{"formula": "TbInAu2 (Fm-3m, Z = 4, diffraction)", "source": "lab-measured", "cell volume V [Å³]": 330}
{"formula": "FeH16C4N2Cl4 (Pccn, 108 atoms per cell, 296 K, diffraction)", "source": "lab-measured", "cell volume V [Å³]": 1140}
{"formula": "C2H4O2N5 (P21/c, 52 atoms per cell, 296 K, diffraction)", "source": "lab-measured", "cell volume V [Å³]": 524}
{"formula": "ErNi2Al3 (HoNi2.6Ga2.4 type, P6/mmm, Z = 3)", "source": "lab-measured", "cell volume V [Å³]": 285}